DFT results

According to DFT-PBEsol, Ta16Cu2Au2AlGa3 (I422) (at 4.5 GPa) has a volume of 16.4 Å³ per atom.
According to DFT-PBEsol, orthorhombic IrPTe (Pca2₁, No. 29) has a volume of 18.3 Å³ per atom.
At the r2SCAN+rVV10 level, monoclinic CsRb₂KBr₄ (P2/m, No. 10) shows a volume of 40.7 Å³ per atom.
According to DFT-r2SCAN, NaRhS2 (R-3m) has a volume of 17.6 Å³ per atom.
According to DFT-PBEsol, tetragonal lead(IV) oxide (I4₁/amd, No. 141) has a volume of 16.1 Å³ per atom. Measurements on PbO2 (P42/mnm) find a volume of 13.88 Å³/atom (diffraction).
At the r2SCAN+rVV10 level, Ga3Te2Se (Cmcm) shows a volume of 28.5 Å³ per atom.
At the DFT-PBEsol level, tetragonal Hf₈Zn (I4/mmm, No. 139) (under 2 GPa) shows a volume of 20.2 Å³ per atom.
At the DFT (LDA) level, LiCoC4O4 (P-43m) shows a volume of 16.7 Å³ per atom.
At the DFT-r2SCAN level, monoclinic Ba₃PdPt (C2/m, No. 12) shows a volume of 38.8 Å³ per atom.
According to r2SCAN+U, tetragonal Mn₂PtO₆ (P4₂/mnm, No. 136) has a volume of 9.8 Å³ per atom.
According to BLYP, rhombohedral KRhSe₂ (R3m, No. 160) has a volume of 25.0 Å³ per atom.
At the DFT-r2SCAN level, cubic CaMgAgY (F4̄3m, No. 216) shows a volume of 26.3 Å³ per atom.
At the DFT-r2SCAN level, monoclinic Zn₃Al₂₄O₄₀ (Cm, No. 8) shows a volume of 9.4 Å³ per atom.
According to DFT-HSE06, tetragonal CaPb₂Te₃ (I4/mmm, No. 139) has a volume of 34.0 Å³ per atom.
At the r2SCAN+rVV10 level, monoclinic Cs₃PuCl₇ (Cm, No. 8) shows a volume of 35.6 Å³ per atom.
According to PET-OMAD-S (machine-learned potential), TiTa2C2 (Immm) has a volume of 12.4 Å³ per atom.
According to MACE-MPA-0 (machine-learned potential), Ce2NiGe (P21/m) has a volume of 22.7 Å³ per atom.
According to OFR2, delafossite silver aluminum oxide (R3̄m, No. 166) (-1.6% (0001) biaxial strain) has a volume of 10.7 Å³ per atom. Experimentally, unstrained AgAlO2 (P63/mmc) has a volume of 11.09 Å³/atom (diffraction).
At the r2SCAN+U level, trigonal Li₂UCl₆ (P3̄1m, No. 162) shows a volume of 23.7 Å³ per atom.
At the r2SCAN+rVV10 level, orthorhombic BaAg₂SiSe₄ (Ama2, No. 40) shows a volume of 26.6 Å³ per atom.
According to HSE06+D3, tetragonal PdN₂F₁₄ (I4/m, No. 87) has a volume of 13.0 Å³ per atom.
At the DFT-r2SCAN level, cubic NiRhCuSn (F4̄3m, No. 216) shows a volume of 13.9 Å³ per atom.
According to vdW-DF-cx, rhombohedral BaPt₃ (R3̄m, No. 166) has a volume of 24.0 Å³ per atom.
At the DFT-r2SCAN level, rhombohedral Na₃Cu₃Sb₂ (R3̄m, No. 166) shows a volume of 22.2 Å³ per atom.